| crystal | symmetry | case | experiment | functional | remark | highest optical phonon frequency at Γ [cm^-1] |
|---|---|---|---|---|---|---|
| delta-aluminium oxyhydroxide | Pmn2_1 | - | AlO(OH) (boehmite, orthorhombic, Cmc21): highest zone-centre phonon 3290 cm⁻¹ (powder, 300 K, FTIR) | r2SCAN meta-GGA | without LO-TO splitting | 2733 |
| 4H-silicon carbide | P6_3mc | - | SiC (3-layer polytype, F-43m): highest zone-centre phonon 795 cm⁻¹ (Raman) | DFT (PBEsol) | without LO-TO splitting | 908 |
| Sr2CuB2O6 | C2/m | - | - | r2SCAN meta-GGA | without LO-TO splitting | 1329 |
| ordered IrIn0.5Al0.5 | P4/mmm | - | - | HSE06 hybrid DFT | without LO-TO splitting | 370 |
| ordered Hf0.5Zr0.5 | P-6m2 | +1% (0001) biaxial strain | - | r2SCAN meta-GGA | without LO-TO splitting | 123 |
| Janus SnSeS | P3m1 | - | - | r²SCAN+rVV10 | without LO-TO splitting | 318 |
| tantalum arsenide (TaAs) | I4_1md | sheared by +3% between the [001] and [110] axes | unstrained TaAs (non-centrosymmetric body-centred tetragonal, I41md): highest zone-centre phonon 260.9 cm⁻¹ (single crystal, 300 K, polarized Raman scattering) | MACE-MPA-0 (machine-learned potential) | without LO-TO splitting | 259 |
| Mg-Zr-Co compound MgZrCo2 | Fm-3m | - | - | EAM (force field) | without LO-TO splitting | 354 |
| ordered Cs1.5Rb0.5Se | P-4m2 | - | - | SevenNet-l3i5 (machine-learned potential) | without LO-TO splitting | 98 |
| indium monosulfide (InS) | Pnnm | -4.5% biaxial strain parallel to (010), zero out-of-plane strain | unstrained InS (Pnnm): highest zone-centre phonon 317.6 cm⁻¹ (single crystal, 300 K, Raman scattering) | r2SCAN meta-GGA | without LO-TO splitting | 342 |
| Bi3S3O2 | I4/mmm | under uniaxial strain of -1.5% in the [100] direction | - | PET-OMAD-S+D3(BJ) (machine-learned potential) | without LO-TO splitting | 527 |
| GaTi4S8 | F-43m | - | - | r2SCAN meta-GGA | has imaginary modes; without LO-TO splitting | 390 |
| InBPAs | P3m1 | - | - | DFT (PBEsol) | without LO-TO splitting | 691 |
| GaCdSbTe | R3m | +2.25% biaxial strain parallel to (0001), zero out-of-plane strain | - | DFT (PBEsol) | without LO-TO splitting | 189 |
| β-manganese monoboride | - | - | - | r2SCAN meta-GGA | without LO-TO splitting | 776 |
| tantalum(IV) sulfide (TaS2) | R-3m | -2.4% (0001) biaxial strain | unstrained TaS2 (2H, P63/mmc): highest zone-centre phonon 404 cm⁻¹ (single crystal, 300 K, Raman spectroscopy) | HSE06+D3(BJ) | without LO-TO splitting | 417 |
| Ca2CN2BrI | Cm | - | - | r2SCAN meta-GGA | without LO-TO splitting | 2053 |
| La-Au-Zn compound La3AuZn2 | P4/mmm | - | - | DFT (PBEsol) | without LO-TO splitting | 125 |
| V-Ga compound VGa | Cmcm | +1.5% (001) biaxial strain | - | CHGNet 0.3.0 (machine-learned potential) | without LO-TO splitting | 240 |
| magnesium zinc silicide (Mg2ZnSi) | Amm2 | - | - | PET-OMat-S (machine-learned potential) | without LO-TO splitting | 308 |
| Ga2AgSbTe2 | I-4m2 | - | - | SevenNet-0 (machine-learned potential) | without LO-TO splitting | 189 |
| CdMgS2 | Pmn21 | +2.4% uniaxial strain along [001] | - | r2SCAN meta-GGA | without LO-TO splitting | 350 |
| PS3F | Pc | - | - | r²SCAN+rVV10 | without LO-TO splitting | 860 |
| Zr-Rh-Pd-Au compound ZrRhPdAu | Pmmm | under uniaxial strain of -0.8% in the [010] direction | - | PET-MAD-S 1.6 (machine-learned potential) | without LO-TO splitting | 186 |
| YCaP7O20 | C2/c | - | - | r2SCAN meta-GGA | without LO-TO splitting | 1384 |
| BiAsO4 | I41/a | -0.5% biaxial strain in the (110) plane | - | r2SCAN meta-GGA | without LO-TO splitting | 811 |
| Ga4Al2O9 | P-3c1 | - | - | r2SCAN meta-GGA | without LO-TO splitting | 756 |
| GaSr2SbS5 | Cmc2_1 | - | - | r2SCAN meta-GGA | has imaginary modes; without LO-TO splitting | 383 |
| ZnAu2GeS4 | I-42m | - | - | vdW-DF-cx | without LO-TO splitting | 344 |
| In-Sn-Pb compound In2SnPb | I-4m2 | under uniaxial strain of +2% in the [010] direction | - | HSE06 hybrid DFT | without LO-TO splitting | 102 |
| β-tungsten monoboride | Cmcm | under uniaxial strain of -0.5% in the [001] direction | - | HSE06 hybrid DFT | without LO-TO splitting | 683 |
| PbSnO3 | R-3 | - | - | PET-OMAD-S (machine-learned potential) | doubtful: it relaxed to a cell whose proportions differ from the given one's by over 8%; without LO-TO splitting | 593 |